Computed values

formula & symmetry & case & theory & result & experiment \\
\hline
SrSn2As2 & R-3m & - & r2SCAN+rVV10 & formation energy -0.6 eV/atom & - \\
triclinic (C$_4$N$_2$Cl$_4$)(Cl$_2$)$_2$ & P$\bar{1}$, triclinic & - & r2SCAN+D4 & volume 21 Å³/atom & - \\
InGaS2 & P3m1 & sheet, 2 layers & PBE+D3(BJ) & cleavage energy 0.3 J/m2 & - \\
rhombohedral In$_5$PAsSb$_3$ (11$\bar{2}$0) & R3m, rhombohedral & slab thickness = 6.7 Å & GGA-PBEsol & calculated smallest direct gap 0.531 eV & - \\
cubic PdSbI & P2$_1$3, cubic & - & r²SCAN & formation energy -0.1 eV/atom & - \\
KBeAs & Pnma & - & HSE & magnetic moment 0.0 μB/atom & - \\
monoclinic RbSc$_2$SbS$_5$ & C2/m, monoclinic & - & r2SCAN+rVV10 & magnetic moment 0.0 μB/atom & - \\
tetragonal LaRh$_2$B$_2$C & I4/mmm, tetragonal & - & r²SCAN & density of states within about 0.2 eV of the Fermi level 0.331 states/eV per atom; Drude plasma energy (mean over directions) 4.435 eV; Drude plasma energy (in the basal plane) 4.828 eV; Drude plasma energy (along c) 3.518 eV; resistivity times mean free path, ρλ (mean over directions) 14.65 10⁻¹⁶ Ω m²; resistivity times mean free path, ρλ (in the basal plane) 12.59 10⁻¹⁶ Ω m² & - \\
half-Heusler LuNiBi & F$\bar{4}$3m, cubic & - & r²SCAN & density 11.47 g/cm³; energy above competing phases -83 meV/atom; cohesive energy 4.45 eV/atom & - \\
hexagonal barium zinc beryllium oxide BaZnBe$_2$O$_4$ & P$\bar{6}$2c, hexagonal & - & r2SCAN, averaged at 300 K & mean hole mass 1.52 mₑ & - \\
rhombohedral indium gallium selenide InGaSe$_2$ & R3m, rhombohedral & two-dimensional crystal, 3L & MACE-MPA-0+D3(BJ) (machine-learned potential) & cleavage energy 0.3 J/m2 & - \\
rhombohedral RbHTe & R3m, rhombohedral & - & GGA-PBEsol & volume 33 Å³/atom & - \\
LiNi3Si & R3m & - & r²SCAN & formation energy -0.3 eV/atom & - \\
hexagonal MoSiC$_2$ & P6$_3$mc, hexagonal & - & MS2 & density of states within about 0.2 eV of the Fermi level 0.310 states/eV per atom & - \\
Lu3Tl5 & Cmcm & - & r²SCAN & density 12.58 g/cm³; energy above competing phases 11 meV/atom; cohesive energy 3.17 eV/atom; states at Fermi level 0.47 per eV per atom & - \\
orthorhombic iron palladium selenide FePd$_2$Se$_2$ & Ibam, orthorhombic & - & GGA-PBEsol & volume 15 Å³/atom & - \\
WMoS4 & Pmma & sheet, 1 layer & PET-MAD-S 1.6+D3(BJ) (machine-learned potential) & cleavage energy 0.5 J/m2 & - \\
Ti6AlSnH2 & Fm-3m & - & r²SCAN & volume 14 Å³/atom & - \\
La2O2Te & I4/mmm & +4.5% biaxial strain in the (001) plane & GGA-PBEsol & lattice constant a 4.266 Å; lattice constant c 12.47 Å; density 6.403 g/cm³; mean distance to the nearest neighbour 2.643 Å; shortest distance from La to its first shell of neighbours 2.396 Å; longest distance from La to its first shell of neighbours 2.396 Å & unstrained La2O2Te (I4/mmm): a = 4.119, c = 13.085 Å (powder X-ray diffraction) \\
NaCl-type scandium arsenide & - & at 5 gigapascals & GGA-PBEsol & volume 19 Å³/atom & ScAs (Fm-3m) at ambient pressure: volume = 20.39 Å³/atom (diffraction) \\
Ca3AsN & Pnma & - & r2SCAN+rVV10 & shear modulus 51 GPa; Young's modulus 121 GPa & - \\
tetragonal niobium iron hydride Nb$_2$FeH$_2$ & I4/mmm, tetragonal & - & r²SCAN & density 7.57 g/cm³; energy above competing phases 89 meV/atom; cohesive energy 4.58 eV/atom; states at Fermi level 0.46 per eV per atom & - \\
NbRh3 & Pm-3m & - & revPBE & bulk modulus 248 GPa & - \\
tetragonal lithium manganese selenide LiMnSe$_2$ & I$\bar{4}$2d, tetragonal & double counting: fixed, kelvin: 600 & PBEsol+DMFT at 600 K with a fixed double counting, paramagnetic & paramagnet's gap by DMFT 0.0 eV; paramagnet's largest lasting local moment along one axis by DMFT 3.8 μB; largest instantaneous local moment along one axis by DMFT 4.00 μB & - \\
rock-salt zinc oxide & Fm$\bar{3}$m, cubic & at 6 gigapascals & WC & hole mass (harmonic mean over directions) 0.749 m_e & ZnO (wurtzite, P63mc) at ambient pressure: hole mass = 0.59 m_e (single value) \\
orthorhombic barium iron oxide Ba$_2$FeO$_3$ & Immm, orthorhombic & - & r2SCAN+U & magnetic moment 0.0 μB/atom & - \\
hexagonal Hf$_3$CoNi$_2$Ga$_3$ intermetallic & P$\bar{6}$2m, hexagonal & - & r²SCAN & density 11.21 g/cm³; energy above competing phases 22 meV/atom; cohesive energy 5.23 eV/atom; states at Fermi level 0.21 per eV per atom & - \\
tetragonal potassium tetrafluoroaurate & I4/mcm, tetragonal & spin polarisation off & r²SCAN & density 5.07 g/cm³; cohesive energy 3.26 eV/atom & KAuF4 (KBrF4 type, I4/mcm): density = 5.07 g/cm³ (powder, X-ray density) \\
rhombohedral potassium yttrium sulfide KYS$_2$ & R$\bar{3}$m, rhombohedral & - & DFT-LDA & lowest optical phonon at the zone centre (negative if imaginary) 115.2 cm⁻¹ & - \\
orthorhombic sodium gold antimonide Na$_5$AuSb$_2$ & Pmma, orthorhombic & - & r2SCAN+rVV10 & density 4.35 g/cm³; energy above competing phases 55 meV/atom; cohesive energy 2.36 eV/atom & - \\
Mg2IrPt2Al & P4mm & - & r²SCAN & formation energy -0.9 eV/atom & - \\
tetragonal yttrium scandium hydride YScH$_4$ & P4/mmm, tetragonal & - & r²SCAN & density 3.69 g/cm³; energy above competing phases 19 meV/atom; cohesive energy 3.67 eV/atom; states at Fermi level 0.22 per eV per atom & - \\